DFT results

When 3C-CSi is calculated with AFQMC on the volume (with the RPA's size correction and r2SCAN's curve), the AFQMC equilibrium volume is 10.36 Å³/atom and the auxiliary-field QMC bulk modulus B is 225 GPa. In the lab, CSi (F-43m) shows a volume of 10.35 Å³/atom (diffraction) and a bulk modulus of 225 GPa (cubic).